Formation energy: calculated and measured

PdIn (Pm-3m)
- experiment: -122.8 kJ/mol, or -0.6364 eV/atom (formation enthalpy, powder, 320 K, liquid-tin solution calorimetry)
- calculated, B3LYP: -0.567 eV/atom
- calculated, SCAN: -0.543 eV/atom
- calculated, SCAN+rVV10: -0.553 eV/atom
- calculated, PBEsol: -0.532 eV/atom
- calculated, PBE: -0.489 eV/atom
- calculated, optB86b-vdW: -0.5 eV/atom
- calculated, HSE06: -0.716 eV/atom
- calculated, LDA: -0.541 eV/atom

PuI3 (Cmcm)
- experiment: -579.9 kJ/mol, or -1.503 eV/atom (formation enthalpy)
- experiment: -133 kcal/mol, or -1.44 eV/atom (formation enthalpy, 298 K)
- calculated, r²SCAN+D3(BJ): -1.729 eV/atom
- calculated, rVV10: -1.594 eV/atom
- calculated, r²SCAN+rVV10: -1.423 eV/atom

TiMn2 (P63/mmc)
- experiment: -87 kJ/mol, or -0.3 eV per atom (formation enthalpy, at 298 K, by drop calorimetry)
- experiment: -86.75 kJ/mol, or -0.2997 eV/atom (formation enthalpy, 298 K, drop calorimetry)
- calculated, HSEsol: 0.066 eV/atom
- calculated, vdW-DF-cx: -0.322 eV/atom
- calculated, PBE: -0.265 eV/atom
- calculated, MACE-MPA-0 (a learned potential that was trained on PBE), at its own relaxed structure and not DFT's: -0.286 eV/atom
- calculated, HSE06: 0.086 eV/atom
- calculated, PBEsol: -0.329 eV/atom
- calculated, LDA: -0.338 eV/atom
- calculated, PET-OMat (a learned potential that was trained on PBE), at its own relaxed structure and not DFT's: -0.272 eV/atom

beta-FeSe (P4/nmm)
- experiment: -75.3 kJ/mol, or -0.39 eV/atom (formation enthalpy, 298 K)
- calculated, r²SCAN0: -0.681 eV/atom
- calculated, revTPSS: -0.245 eV/atom
- calculated, vdW-DF2: -0.282 eV/atom
- calculated, r2SCAN: -0.412 eV/atom
- calculated, LAK: -0.406 eV/atom
- calculated, MS2: -0.296 eV/atom
- calculated, PBE0: -0.586 eV/atom
- calculated, RPBE: -0.309 eV/atom